1. MgNi5Sn (P4/mmm): rVV10 near-Fermi-level density of states (DOS, window half-width ≈ 0.2 eV) 1.278 states/eV per atom, Hill-averaged shear modulus G_H 41.86 GPa, E_VRH 113.0 GPa, C11 143.3 GPa, C12 120.3 GPa, C13 104.2 GPa
2. MgCo2Zn3SnSi (P3m1), superlattice with a 2 + 2 repeat: DFT-r2SCAN atomic volume 14.8 Å³/atom
3. C6H6CdCl2N4 (P2_1/c): DFT-HSE06 calculated minimum direct band gap 4.22 eV, calculated fundamental gap including spin–orbit effects 4.22 eV
4. ZrRuPdGa (I-4m2): DFT-PBEsol (remark: without LO-TO splitting) highest phonon wavenumber at q = 0 (without LO–TO splitting) 222 cm-1
5. 84R-SiC (R3m): DFT-r2SCAN atomic volume 10.3 Å³/atom [measured: volume 10.36 Å³/atom (diffraction)]
6. ullmannite-type BiIrSe, Br substitutional on Se (Br(Se)): r2SCAN with HSE06 band edges (remark: further charges may be stable) (0/+1) CTL above the VBM 1.17 eV, (0/+1) CTL below the CBM 0.01 eV
7. garnet-type Sr3Sc2Ge3O12: DFT-r2SCAN average electron effective mass 0.49 m_e
8. ScRuAl(10-12) surface (P-6m2): DFT-r2SCAN surface energy 1.23 J/m2
9. LaZrSb (I4/mmm): r2SCAN+rVV10 density of states at the Fermi energy 0.76 per eV per atom
10. BaCoPaO5 (C2/c): r2SCAN+U AFM ordering temperature (T_N) 13 K, T_ord (mean field) 28 K, Weiss temperature θ_W -40 K, magnon energy bandwidth 4.4 meV, maximum spin wave speed c_max 2.5 km/s, lowest magnon propagation speed 0.37 km/s
11. PbSe2 (I4/mcm): HSE06 + spin-orbit coupling undoped thermopower S at 300 K with relaxation time inversely proportional to the DOS 17 μV/K, undoped thermopower S at 600 K with relaxation time inversely proportional to the DOS -15 μV/K, undoped thermopower S at 900 K with relaxation time inversely proportional to the DOS -37 μV/K
12. La2Au4Al3Si (P-4m2): DFT-r2SCAN Bader partial charge averaged over La sites 1.59 e, Bader partial charge averaged over Au sites -2.08 e, Bader partial charge averaged over Al sites 1.62 e, Bader partial charge averaged over Si sites 0.27 e
13. AmTiSbO6 (P312): DFT-r2SCAN enthalpy of formation -2.65 eV per atom
14. Sr2RuGa (R3m): OFR2 near-Fermi-level density of states (DOS, window half-width ≈ 0.4 eV) 0.699 states/eV per atom
15. tetragonal CHN, pressurized to 1.5 GPa: HSE06+BSE lowest direct exciton binding energy 3.820 eV, E_opt (first bright exciton) 5.466 eV, n(589 nm) with excitonic effects 1.687
16. Na2MgMn2O6 (C2/m): DFT-HSE06 calculated minimum direct band gap 4.00 eV
17. chalcopyrite CdSiAs2(110) surface (I-42d), outermost layer As, subsurface CdSi, from the bulk band edges: DFT-r2SCAN surface electron affinity χ 4.04 eV [measured: CdSiAs2 (chalcopyrite, I-42d): surface electron affinity 3.85 eV]
18. Au5SnAs2 (Immm): PET-MAD-S 1.6 (machine-learned potential) atomic volume 20.0 Å³/atom
19. C13H11N3OS (P-1): r2SCAN+rVV10 hole effective mass at 9° from the b axis 10 m_e, m_h* (9° from a*) 26 m_e
20. Ta on amorphous SiO2: r2SCAN with HSE06 band edges (remark: a learned potential made the glass; doubtful) Φ_Bp 5.205 eV
21. BaAg2OsCl8 (P-1): r2SCAN+rVV10 magnetization M 0.00 μ_B/atom
22. PdTi6S12 (C2/m): DFT-r2SCAN avg. Bader vol. (Pd) 15.8 Å^3, avg. Bader vol. (Ti) 8.8 Å^3, avg. Bader vol. (S) 24.3 Å^3
23. Th4GeTe4 (C2/m): r2SCAN+rVV10 principal component of the electric field gradient at the germanium site 1.37 ×10²¹ V/m², asymmetry parameter η of the Ge EFG tensor 0.23, Ge quadrupolar coupling constant C_Q (absolute value) 6.47 MHz, highest nuclear quadrupole resonance frequency of germanium 1.07 MHz
24. MgNiCo3O8 (R-3m): r2SCAN+U magnetic polarization J 0.085 T
25. cubic La2O3, small hole polaron: DFT-r2SCAN self-trapping energy 0.38 eV, energy level above the valence band maximum 1.32 eV, energy cost of the lattice distortion 0.94 eV, hopping activation energy E_a 0.09 eV
26. TaNi2Ga (Fm-3m): WC near-Fermi-level density of states (DOS, window half-width ≈ 0.2 eV) 0.551 states/eV per atom, Fermi velocity averaged over the Fermi surface 3.652 10⁵ m/s
27. SrTcN3 (C2/c): DFT-r2SCAN energy separation between the two highest valence bands 0.04 eV
28. YAl2S3 (P-3m1): TM near-Fermi-level density of states (DOS, window half-width ≈ 0.2 eV) 0.327 states/eV per atom
29. AgBiTe2 (R-3m), R-3m symmetry prior to optimization: RPA@r2SCAN enthalpy of formation -0.15 eV per atom
30. LaIrIn5 (P4/mmm): DFT-r2SCAN CIE 1976 lightness 80, CIELAB a* 0.00, colour coordinate b* 1, C* value in CIELAB color space 1
31. SrPr4Sn15C (P4/mmm), treated as non-magnetic: DFT-r2SCAN enthalpy of formation -0.32 eV per atom
32. Cs2PtI2Br4 (I4/mmm): r2SCAN+rVV10 energy separation between the two highest valence bands 0.00 eV